DFT results

| Crystal | Space group | Case | Theory | Remark | Calculated electronic band gap [eV] | measured |
|---|---|---|---|---|---|---|
| Au2CdGeSe2Te2 | No. 5 | - | vdW-DF3-opt2 | - | 0.30 | - |
| Hf2Ni3AuAl2 | No. 156 | - | r²SCAN | - | 0.00 | - |
| YCu3Al4O12 | No. 204 | - | HSE | - | 2.89 | - |
| BaRh2GeAs | No. 107 | +3% (001) biaxial strain | rev-vdW-DF2 | - | 0.00 | - |
| RbNaMg2Sb2 | P4mm | - | r2SCAN+rVV10 | - | 1.41 | - |
| Ba4MnP4 | P42/nmc | - | HSE | - | 0.00 | - |
| K2TiO2Se | No. 15 | - | HSE | - | 3.31 | - |
| Ga4Al2As5Sb | P3m1 | - | HSE | - | 0.69 | - |
| Ni3Co3Se8 | No. 166 | - | r²SCAN | - | 0.00 | - |
| Ba3Au2Ge2 | No. 71 | - | HSE | - | 0.00 | - |
| CsNiBr3 | P63/mmc | - | r²SCAN | - | 1.81 | - |
| Fr2PbCl4 | I4/mmm | - | HSE | - | 3.31 | - |
| copper germanide (Cu3Ge) | No. 221 | - | MVS | - | 0.00 | - |
| CsHg3Cl7 | No. 12 | - | HSE | - | 3.47 | - |
| Ga3N2As | No. 156 | (10-10) in-plane biaxial strain of +2%, no out-of-plane cell relaxation | HSE | - | 0.00 | - |
| Ra3Cr2H12 | No. 164 | - | HSE | - | 4.46 | - |
| MgCdHg2Se4 | No. 2 | -2.4% (010) biaxial strain | HSE | - | 1.98 | - |
| In4Al3NSb6 | No. 160 | - | HSE | - | 0.00 | - |
| NaDySe2 | R-3m | - | HSE | 4f levels left out | 2.61 | - |
| SCBO (SrCu2(BO3)2) | No. 121 | - | HSE | - | 3.84 | - |
| CsCrPuO6 | No. 74 | - | r2SCAN+U | - | 0.00 | - |
| Ag8Au4Bi | No. 25 | - | r²SCAN | - | 0.00 | - |
| RbBa3BiO6 | No. 167 | - | HSE | - | 3.13 | - |
| Gd2W2O9 | No. 14 | - | HSE | - | 4.74 | - |
| cubic mercuric fluoride | - | - | HSE | - | 2.90 | - |
| MgCd2HgSe4 | No. 156 | lattice parameters set to MgCd2HgS4 values | r2SCAN+D3(BJ) | - | 1.01 | - |
| MgZn3Te4 | I-42m | - | HSE | - | 2.46 | MgZn3Te4 (alloy, F-43m): band gap 2.4 eV (UV-vis-NIR transmittance) |
| Na3Ca2PaTe6 | No. 12 | - | HSE | - | 2.21 | - |
| ordered SnTe0.5Se1.5 | No. 6 | - | HSE | - | 0.39 | - |
| ordered In0.75Al0.25P | No. 215 | - | GW (G0W0@r2SCAN) | - | 2.11 | In0.75Al0.25P (alloy, P63mc): band gap 2.05 eV (nanostructure, 300 K, cathodoluminescence) |
| SbAsO4 | P21/m | - | r2SCAN+rVV10 | - | 3.87 | - |
| Ti2Ni | No. 140 | - | HSE | - | 0.00 | - |